Computed values

cubic perovskite potassium metaniobate, +3% [001] uniaxial strain by HSE06 -> volume 12.9 Å³ per atom [experiment: unstrained KNbO3 (P4mm): volume = 12.98 Å³/atom (diffraction)]
Sc2SbBi [P63/mmc] by BEEF-vdW -> lowest optical phonon at the zone centre (negative if imaginary) 55.57 cm⁻¹
Li3NbO4 [I4/mmm], -0.75% biaxial strain in the (110) plane by r2SCAN+D3(BJ)-ATM -> lowest optical phonon at the zone centre (negative if imaginary) -91.10 cm⁻¹, mean electronic relative permittivity 4.544, long-wavelength refractive index (mean over directions) 2.132
Cu5Ca [R32, #155] by r2SCAN -> elastic constant (C11) 95.2 GPa, elastic constant (C12) 87.7 GPa, elastic constant (C13) 76.3 GPa, elastic constant (C33) 154 GPa, elastic constant (C44) 21.4 GPa, elastic constant (C14) -4.7 GPa
Au3CuGe [P2_1/m, #11] by r2SCAN -> width of hyperbolic range 0.00 eV, mean interband ε2 from 800 to 2500 nm 46
CuRhHf4 [P4/mmm, #123] by r2SCAN -> states at Fermi level with spin-orbit coupling 0.56 per eV per atom, cohesive energy with spin-orbit coupling 5.94 eV/atom
Ni2CaGeSi [I4mm, #107] by r2SCAN -> nearest neighbours (Ni–Si) 2.28 Å, nearest neighbours (Ni–Ge) 2.36 Å, nearest neighbours (Ca–Ge) 3.09 Å
CuInSiS4 [I-4] by r2SCAN -> bulk modulus 47 GPa
V2TiN3 [P-3m1, #164] by r2SCAN -> density 5.79 g/cm³, energy above competing phases 65 meV/atom, cohesive energy 6.22 eV/atom, states at Fermi level 0.36 per eV per atom
SnGeP4N8 [Pc, #7], (011) surface by r2SCAN+rVV10 (remark: may be polar) -> surface energy 1.40 J/m²
TiYP2 [R-3m, #166] by r2SCAN -> nearest neighbours (Ti–P) 2.55 Å, nearest neighbours (Y–P) 2.77 Å
Ga2PdLa2 [C2/m, #12] by r2SCAN -> interband ε2 (0.5 eV) 50, interband ε2 (0.75 eV) 38, interband ε2 (1 eV) 39, interband ε2 (1.25 eV) 37, interband ε2 (1.5 eV) 30, interband ε2 (2 eV) 24
Ag2B2SeS3 [C2], Se on S's site, site 2b at 0 0.3 0.5, in the growth that favours it most by r2SCAN with HSE06 band edges -> formation energy with Fermi level at valence band top (charge 0) -0.05 eV, formation energy with Fermi level at valence band top (charge -1) 2.68 eV, formation energy with Fermi level at valence band top (charge -2) 5.49 eV
AlLuSc2O6 [R-3, #148] by PET-OMat-S (machine-learned potential) -> elastic constant C44 62.23 GPa, Poisson's ratio (Hill average) 0.262, longitudinal speed of sound in a polycrystal 6.886 km/s, transverse speed of sound in a polycrystal 3.912 km/s, elastic Debye temperature 570.4 K
C5H11KO8S [P2_1, #4] by r2SCAN+rVV10 and r2SCAN -> strongest Raman line 3026 cm-1, strongest Raman line percent of area 8, strongest Raman line efficiency 35 ×10⁻⁹ per cm per sr, total Raman efficiency 440 ×10⁻⁹ per cm per sr, mean electronic permittivity 2.52
Nb2TiSi2 [P4/mbm, #127] by PET-OMat-S (machine-learned potential) -> formation energy -0.74 eV per atom
Ag2K2SiS4 [Fddd, #70] by r2SCAN -> field gradient Vzz (Si) -0.42 ×10²¹ V/m², field gradient's asymmetry (Si) 0.30, field gradient Vzz (S) 9.66 ×10²¹ V/m², field gradient's asymmetry (S) 0.96, quadrupole coupling size (S) 16.2 MHz, highest NQR line (S) 9.27 MHz
Sr2ZnSiS5 [P21/c] by r2SCAN -> formation energy -1.58 eV per atom
AlZn3Au4Y2 [P-4m2, #115] by r2SCAN -> plasma frequency 4.97 eV, rms Fermi velocity 6.31 ×10⁵ m/s, resistivity times mean free path 13.3 ×10⁻¹⁶ Ω m², lowest plasma frequency 2.59 eV, highest plasma frequency 5.80 eV, resistivity times mean free path along best axis 9.80 ×10⁻¹⁶ Ω m²
TbCoSi3 [I4mm], electrons by r2SCAN with spin–orbit coupling (remark: The undoped crystal's own electrons and holes change the coefficient by 10 μV/K or more up to 10²¹ per cm³ at 300 K, up to 10²¹ at 600 K and up to 10²¹ at 900 K, and the second set's often at heavier doping and lower temperature too. Those values, of which some even have their sign reversed, hang on the overlap, and on giving electrons and holes the same relaxation time) -> highest power factor over relaxation time (300 K) 0.055 ×10¹⁰ W/(m K² s), highest power factor over relaxation time (600 K) 0.20 ×10¹⁰ W/(m K² s), highest power factor over relaxation time (900 K) 0.36 ×10¹⁰ W/(m K² s)
wolframite-type magnesium molybdate, missing O atom (VO), Wyckoff position 4g (0.28, 0.39, 0.06), chemical potential limit giving the lowest defect formation energy by r2SCAN with HSE06 band edges (remark: further charges may be stable) -> formation energy with Fermi level at valence band top (charge +2) -4.03 eV, formation energy with Fermi level at valence band top (charge +1) -1.18 eV, formation energy with Fermi level at valence band top (charge 0) 2.37 eV
Ga5PtLa [P4/mmm, #123] by r2SCAN (remark: doubtful) -> density of states within about 0.2 eV of the Fermi level 0.402 states/eV per atom
cassiterite (tin(IV) oxide), Ga–Ta complex (GaSn–TaSn) by HSE06 -> binding energy (positive if they attract) (Ga_Sn(0) + Ta_Sn(+1) → Ga_Sn–Ta_Sn(+1)) 0.20 eV, binding energy (positive if they attract) (Ga_Sn(-1) + Ta_Sn(+1) → Ga_Sn–Ta_Sn(0)) 0.55 eV
TcCl3 [R-3m] by r2SCAN+rVV10 -> vibrational free energy (50 K) 38 meV/atom, vibrational free energy (100 K) 35 meV/atom, vibrational free energy (200 K) 19 meV/atom, vibrational free energy (298 K) -8 meV/atom, vibrational free energy (600 K) -131 meV/atom, vibrational free energy (1000 K) -352 meV/atom